Calculated properties

With DFT-PBEsol, we obtain for an Ag-for-Mg substitution in Mg4Bi3 [I-43d] (12.5% Ag) an average DOS within approximately ±0.4 eV of the Fermi level of 0.488 states/eV per atom.

With DFT-r2SCAN, we obtain for TiAuAl [P63/mmc] an incompressibility of 137 GPa.

With DFT-r2SCAN, we obtain for beta-cerium disulfide (at 600 K) a phonon frequency at 50% of cumulative κ_lat (grain size 100 nm) of 60 cm^-1 and a phonon frequency at 90% of cumulative κ_lat (grain size 100 nm) of 133 cm^-1.

Calculations on chalcophanite (ZnMn3O7·3H2O) with r2SCAN+U+rVV10 yield a u_rms of Zn along c at 298 K of 0.096 angstrom, an rms displacement of Zn perpendicular to c at 298 K of 0.083 angstrom, a u_rms of Mn along c at 298 K of 0.081 angstrom, an rms displacement of Mn perpendicular to c at 298 K of 0.054 angstrom, a u_rms of O along c at 298 K of 0.095 angstrom and an rms displacement of O perpendicular to c at 298 K of 0.085 angstrom.

With DFT-r2SCAN, we obtain for AgMnSnSe4 [Imma] an electric field gradient Vzz at Ag of -3.10 ×10²¹ V/m², an EFG asymmetry parameter η at the Ag site of 0.48, an electric field gradient Vzz at Mn of 0.70 ×10²¹ V/m², an EFG asymmetry parameter η at the Mn site of 0.85, a size of the Mn NMR quadrupolar coupling CQ of 5.58 MHz and a highest ν_NQR(Mn) of 1.51 MHz.

Calculations on SnTaV2O8 [Cmmm] with r2SCAN+U yield a total magnetic moment per atom of 0.2 μB per atom.

Calculations on ZrRhPdAg [Pmmm] with DFT-PBEsol yield a lowest zone-center optical phonon frequency (negative if imaginary) of 130.3 cm^-1.

With r2SCAN+rVV10, we obtain for Ba2HTeF [I-4m2] a formation energy relative to the convex hull of 0.0 meV per atom, a cohesive energy (E_coh) of 4.36 eV/atom, a calculated density of 5.33 g/cm^3 and a formation energy per atom including spin-orbit coupling of -2.323 eV/atom.

With DFT-r2SCAN, we obtain for ordered Mg0.8Cd0.2S [I-4m2] an average net Bader charge per Mg atom of 1.68 e, an average net Bader charge per Cd atom of 0.93 e and an average net Bader charge per S atom of -1.53 e.

With DFT-r2SCAN, we obtain for Mg3CuZn2 [Cmcm] a nearest-neighbour bond length d(Cu–Zn) of 2.52 angstrom and a nearest-neighbour bond length d(Mg–Cu) of 2.56 angstrom.

With DFT-r2SCAN, we obtain for L12 VPd3 a calculated density of 10.52 g/cm^3, a decomposition energy ΔEd (compound minus competing phases) of 8 meV per atom and a cohesive energy (E_coh) of 4.51 eV/atom.

Calculations on Cr2TiO4 [I41/amd] with r2SCAN+U yield a max. atomic-sphere spin moment ms of 2.98 μ_B and an energy difference E_non-AM − EAM between the most stable non-altermagnetic and altermagnetic orders of -0.8 meV per magnetic atom.

Calculations on a-(Ta2O5)0.481(ZrO2)0.4(SiO2)0.119 with r2SCAN+rVV10 (remark: a learned potential made the glass) yield a mass density (ρ) of 6.81 g/cm^3.

Calculations on a N-for-O substitution complexed with a N-for-O substitution in monoclinic zirconia with DFT-HSE06 (remark: N_O–N_O(+6) may not be converged) yield an E_bind (energy cost of separating the pair) for Fermi level at the host's own trapped hole's level of -2.32 eV.

With r2SCAN+rVV10, we obtain for amorphous Zr36Hf26La26Mg12 oxide (remark: a learned potential made the glass) a mass density (ρ) of 6.57 g/cm^3.

Calculations on thorium molybdate [P212121] with DFT-HSE06 yield a calculated smallest valence-to-conduction band separation at the same k-point of 5.17 eV and a calculated band-gap energy (incl. SOC) of 5.11 eV.

With r2SCAN+rVV10, we obtain for C3H8BrNPd [P21/c] an effective hole mass along the crystallographic c axis of 9.6 m_0, an effective hole mass mh along the reciprocal axis a* of 24 m_0 and a hole mass along the b-axis of 31 m_0.

With DFT-r2SCAN, we obtain for MoCrGa [I4mm] a V/N of 14 A^3/atom.

Experimentally, LiTaO3 (R3c) has a formation enthalpy of -1416 kJ/mol (rhombohedral, powder, 298 K, oxide melt solution calorimetry with thermochemical cycle). Calculations on ferroelectric lithium tantalate with DFT-PBE yield a ΔHf of -2.7 eV/atom.

With r2SCAN+D3(BJ), we obtain for CdPbSeTe [P3m1] (at 3 GPa) a lowest zone-center optical phonon frequency (negative if imaginary) of 10.06 cm^-1.

With DFT-r2SCAN, we obtain for ErYMgS4 [Imma] (remark: 4f levels left out) a formation energy relative to the convex hull of 5 meV per atom and a calculated density of 3.98 g/cm^3.

Calculations on BaCuSb2 [Cmcm] with r2SCAN+rVV10 yield a Fermi-level DOS projected onto Ba 5d orbitals (per eV per Ba atom) of 0.16, a Fermi-level DOS projected onto Cu 3d orbitals (per eV per Cu atom) of 0.10, a Fermi-level DOS projected onto Sb 5s orbitals (per eV per Sb atom) of 0.040 and a Fermi-level DOS projected onto Sb 5p orbitals (per eV per Sb atom) of 0.35.

Calculations on AgHgBr2Cl [P21/m] with r2SCAN+rVV10 yield an effective mass of electrons of 0.33 m_0.

With DFT-r2SCAN, we obtain for BaCu5Al2 [Immm] a V/N of 17 A^3/atom.